First-principles data

Formula, Space group, System, Theory, Remark, Result, observed
matlockite-type BaClF, P4/nmm, -, BLYP, -, V/N 25.1 Å^3/atom, volume 23.56 Å³/atom (diffraction)
ZnO, -, S–Ag complex (S_O–Ag_Zn), HSE06, Ag_Zn–S_O(+5) can rearrange into a lower defect; Ag_Zn–S_O(+5) has rearranged away from the named sites; the host may rearrange around Ag_Zn–S_O(+5); Ag_Zn–S_O(+5) may not be converged, transition level (+5/+3) above Ev 0.71 eV; transition level (+5/+3) below Ec 1.82 eV, -